Simulation summary

PBE run on O3V2 [#36] finished: maximum atomic magnetic moment μ_max = 1.38 Bohr magnetons, magnetization = 0.57 T, absolute spin polarisation at the Fermi level = 100 %, energetic preference for ferromagnetism over the lowest-lying alternative ordering = 28 meV per magnetic atom [observed: O3V2 (monoclinic): ordered moment 1.2 μB (for V, low-temperature phase)]
r2SCAN run on YMg2Ni [Cmcm] finished: crystal density = 3.76 g cm⁻³, energy relative to competing phases = -3 meV atom⁻¹, atomisation energy per atom = 3.27 eV atom⁻¹, D(E_F) = 0.50 per eV per atom
PBE run on laurite (RuS2) finished: atomic volume = 15.0 Å3/atom [observed: volume 14.72 Å³/atom (diffraction)]
PBEsol on HSE06 bands+SOC run on KS2Y [#166], 4 GPa finished: directionally averaged electron mobility at 300 K = 51.52 cm² V⁻¹ s⁻¹, electron mobility (⊥ c, 300 K) = 56.28 cm² V⁻¹ s⁻¹, electron mobility along the c axis at 300 K = 42.00 cm² V⁻¹ s⁻¹, μ_h (300 K, directional average) = 31.03 cm² V⁻¹ s⁻¹, μ_h,ab (300 K) = 39.68 cm² V⁻¹ s⁻¹, μ_h (∥ c, 300 K) = 13.73 cm² V⁻¹ s⁻¹